Formula	Space group	System	Theory	Remark	Result	measured
Pb₃Se₂Te(1 0 0)	No. 71	8.9 Å thick film	LAK	doubtful: it includes the strain energy of another functional's geometry	surface energy σ 0.2 J/m²	-
RaAgTeF	No. 129	-	r2SCAN+rVV10	-	cell volume per atom 26 Å³/atom	-
MgZnCd₄O₆	No. 8	-	r²SCAN	doubtful: it includes the strain energy of another functional's geometry	heat of formation -1.5 eV/atom	-
YIrI	No. 164	-	r2SCAN+rVV10	-	crystallographic density D_x 7.73 g cm⁻³; cohesive energy 5.66 eV/atom; DOS(E_F) 0.355 per eV per atom	-
Sr₂H₃I	No. 164	-	r²SCAN	-	pressure dependence of the mean index of refraction d⟨n⟩/dP 15.57 10⁻³ per GPa; stress-optical constant C_max 15.56 per TPa; largest longitudinal-mode acousto-optic figure of merit 11.3 10⁻¹⁵ s³/kg	-
HfWVC3	P3m1	-	GGA-PBEsol	-	heat of formation -0.5 eV/atom	-
gallium(III) phosphide	No. 166	under biaxial strain of +3.6% in the (0001) plane, other dimensions fixed	GGA-PBEsol	-	ΔE vs. the undeformed cell 28.46 meV atom⁻¹; average in-plane stress (tensile positive) 5.904 GPa	-
LuHf₂Nb₃In₂	No. 123	-	anisotropic Eliashberg theory in PBEsol	-	anisotropic Eliashberg T_c 7.8 K	-
antimony sulfide	No. 12	2D slab, N = 2 layers	MACE-MPA-0+D3(BJ) (machine-learned potential)	-	cleavage energy 0.3 J/m²	-
Ti₃AlB₄	No. 187	-	r²SCAN	-	net magnetization 0.0 μ_B/atom	-
disodium tungstate	No. 227	-	PBE0	-	calculated energy gap 7.5 eV	-
zincblende gallium(III) nitride	-	-	DFT-LDA	-	cell volume per atom 11 Å³/atom	GaN (P63mc): volume 11.52 Å³/atom (diffraction)
K2S	Fm-3m	(111) surface, 17.0 Å film	r²SCAN	-	E_vac − E_VBM 3.3 eV	-
BaHgSn	No. 194	-	r²SCAN	-	crystallographic density D_x 7.38 g cm⁻³; energy relative to the most stable decomposition products -28 meV atom⁻¹; cohesive energy 2.62 eV/atom; DOS(E_F) 0.07 per eV per atom	-
SrHgS₂	No. 12	-	HSE	-	cell volume per atom 34 Å³/atom	-
KC2N3	Cmcm	-	HSE06+D3	-	heat of formation -0.2 eV/atom	-